Computed values

Compound; Symmetry; Theory; Debye mean of the sound speeds [km/s]; Highest sound speed in any direction [km/s]; Lowest sound speed in any direction [km/s]; Acoustic impedance of a polycrystal [MRayl]; Least lattice thermal conductivity at 300 K by Cahill's model [W/(m K)]; expt.
rhombohedral CdGa₄Sb₄S; R3m; r2SCAN+rVV10; 2.63; 4.55; 1.94; 23.0; 0.52; -
CoSb3; Im-3; r2SCAN+rVV10; 3.26; 5.20; 2.75; 37.8; 0.69; mean speed of sound 2.93 km/s (pulse echo)